V₂TcCo₃Si₂ (space group Pn-3m, no. 224) by r2SCAN meta-GGA -> bulk modulus 245 GPa
Bi₉I₂ (space group P2₁/m, no. 11) by r2SCAN+rVV10 -> real dielectric function ε1(633 nm) 18, imaginary permittivity ε″ at 633 nm 26
HfTiInN (space group P-3m1) by r2SCAN meta-GGA -> 450 nm reflectance 51 %, 550 nm reflectance 54 %, 633 nm reflectance 55 %, 650 nm reflectance 55 %
NaBa₂TcO₆ (space group Fm-3m, no. 225) by vdW-DF-cx -> formation energy per atom -2.3 eV atom⁻¹
La₁₀Sb₃Te₃ (space group P-62m, no. 189) by r2SCAN+rVV10 -> antimony 5p occupation number per atom 3.6, occupied Sb 5p band centre relative to EF -2.54 eV, tellurium 5s occupation number per atom 1.6, occupied Te 5s band centre relative to EF -12.09 eV, tellurium 5p occupation number per atom 4.2, occupied Te 5p band centre relative to EF -3.99 eV
Y₆TeO₁₂ (space group R-3, no. 148), hole transport by HSE06 with spin–orbit coupling -> Seebeck coefficient at 300 K and a carrier concentration of 1e+18 cm⁻³ 767 μV K⁻¹, Seebeck coefficient at 300 K and a carrier concentration of 1e+19 cm⁻³ 569 μV K⁻¹, Seebeck coefficient at 300 K and a carrier concentration of 1e+20 cm⁻³ 371 μV K⁻¹, Seebeck coefficient at 300 K and a carrier concentration of 1e+21 cm⁻³ 178 μV K⁻¹
Zn2TeSe (space group P3m1) by r2SCAN+rVV10 -> cell volume per atom 25 A^3/atom
Ag6Mo2O7ClF3 (space group P3m1), holes by HSE06 with spin–orbit coupling -> Seebeck coefficient at 900 K and a carrier concentration of 1e+18 cm⁻³ 754 μV K⁻¹, Seebeck coefficient at 900 K and a carrier concentration of 1e+19 cm⁻³ 555 μV K⁻¹, Seebeck coefficient at 900 K and a carrier concentration of 1e+20 cm⁻³ 357 μV K⁻¹, Seebeck coefficient at 900 K and a carrier concentration of 1e+21 cm⁻³ 161 μV K⁻¹
FeB-type zirconium monogermanide, (210) facet by RPBE -> RPBE adsorption energy of H 0.00 eV, RPBE Ead(OH) -0.898 eV, ΔE_H* − ΔE_OH* from RPBE 0.90 eV
hafnium aluminum lanthanum oxynitride glass (Al/(Hf+Al+La) = 0.25, La/(Hf+Al+La) = 0.25, N/(N+O) = 0.11) by r2SCAN with HSE06's shift (remark: a learned potential made the glass) -> calculated Tauc band gap 4.454 eV, n (λ = 633 nm) 2.076
PbYIO6 (space group P-31c) by r2SCAN meta-GGA -> E_hull 37 meV per atom, cohesive energy per atom 4.36 eV atom⁻¹, calculated density 6.20 g/cm³, formation energy E_f calculated with spin–orbit coupling (SOC) -1.507 eV atom⁻¹
Hf2Pd3In (space group Cmmm) by r2SCAN meta-GGA -> Im ε_inter at ħω = 0.5 eV 67, Im ε_inter at ħω = 0.75 eV 54, Im ε_inter at ħω = 1 eV 38, Im ε_inter at ħω = 1.25 eV 24, Im ε_inter at ħω = 1.5 eV 18, Im ε_inter at ħω = 2 eV 11
Ta₅Pt (space group C2/m, no. 12), -0.75% biaxial strain in the (100) plane by N12 -> cell volume per atom 17 A^3/atom
Cmcm TiSi₂(010)/R-3c Ba₃W₂O₉(01-12) stack by r2SCAN+rVV10 -> shortest interatomic distance across the interface 1.96 angstrom, interface dipole Δ 0.94 eV
CrNi₄Cu (space group P4/mmm, no. 123) by r2SCAN meta-GGA -> total magnetic moment per atom 0.3 μB/atom
Ba2InAlO5 (space group P4/ncc) by HSE06 hybrid DFT -> cell volume per atom 17 A^3/atom [experiment: Ba2InAlO5 (P63/mmc): volume = 15.78 Å³/atom (diffraction)]